DFT results

DFT-r2SCAN gives HfFePdAl intermetallic (space group No. 216) a mean Bader charge on hafnium atoms of 1.54 e, a mean Bader charge on iron atoms of -0.87 e, a mean Bader charge on palladium atoms of -1.84 e and a mean Bader charge on aluminum atoms of 1.16 e.

DFT-r2SCAN predicts that Th2Rh6Be intermetallic (space group No. 225) has a volumetric mass density of 12.31 g/cc, a decomposition energy (negative if stable) of -20 meV/atom, a cohesive energy per atom of 6.18 eV atom⁻¹ and an electronic DOS g(EF) of 0.85 per eV per atom.

Measurements on unstrained LiNbO3 (R3c) find an optical gap of 3.78 eV. rev-vdW-DF2 gives ilmenite-type lithium niobate (applied [1-100]–[11-20] shear of +4.5%) a calculated E_gap of 3.69 eV.

DFT-HSE06 predicts that a defect pair of an arsenic-site vacancy and tellurium replacing arsenic in gallium arsenide (GaAs) (remark: Te_As–v_As can rearrange into a lower defect; v_As can rearrange into a lower defect) has a binding energy (p-type limit, EF = Ev, positive = bound) of -0.04 eV.

As measured, MgTe (P63mc) has a volume of 32.42 Å³/atom (diffraction). As measured, MgTe (wurtzite, P63mc) has a formation enthalpy of -209.2 kJ/mol (298 K). RPBE predicts that NiAs-type MgTe (space group P63/mmc) (compare: structure) has a RPBE equilibrium volume of 27.52 Å3/atom and a RPBE enthalpy of formation ΔHf at 0 K of -0.814 eV atom⁻¹.

r²SCAN+D4 gives 2H-WS2 (space group P63/mmc) an energy per unit area required to peel a layer from the bulk of 20.7 meV/Å² and an exfoliation energy without dispersion correction of 3.59 meV/Å².

DFT-HSE06 gives Fe14AlSn (space group Cmmm) (+2% biaxial strain in the (010) plane) a net spin moment of 2.38 μB per atom.

r²SCAN+rVV10 predicts that potassium cadmium antimonide (K2CdSb2) (space group No. 12) has an absorption cross section per particle volume (C_abs/V) for a small sphere immersed in water, 400 to 700 nm of 10 μm²/μm³ and an absorption cross section per particle volume (C_abs/V) for a small sphere immersed in water, 700 to 1350 nm of 3.0 μm²/μm³.

r²SCAN+rVV10 predicts that PTeSe3 (space group No. 14) has a hole DOS effective mass of 2.8 m_e, a VB effective density of states at room temperature of 1.2e+20 cm⁻³ and a splitting of the top two valence bands of 0.00 eV.

HSEsol predicts that lithium yttrium scandium carbide (Li2YScC2) (space group No. 160) has a calculated Eg (direct) of 1.51 eV, a volumetric mass density of 3.52 g/cc and a decomposition energy (negative if stable) of 80 meV/atom.

r²SCAN shifted to the HSE06 gap gives Li3La2CeS6 (space group C2/m) an index of refraction at 589 nm for light polarized perpendicular to the ab-plane of 2.15, a refractive index na at 589 nm of 2.25 and a n (E ∥ b, λ = 589 nm) of 2.25.

DFT-r2SCAN gives tantalum selenide (Ta5Se2) (space group No. 139) a superconducting Tc for a Coulomb pseudopotential of 0.10 of 7.0 K and a superconducting Tc for a Coulomb pseudopotential of 0.16 of 4.3 K.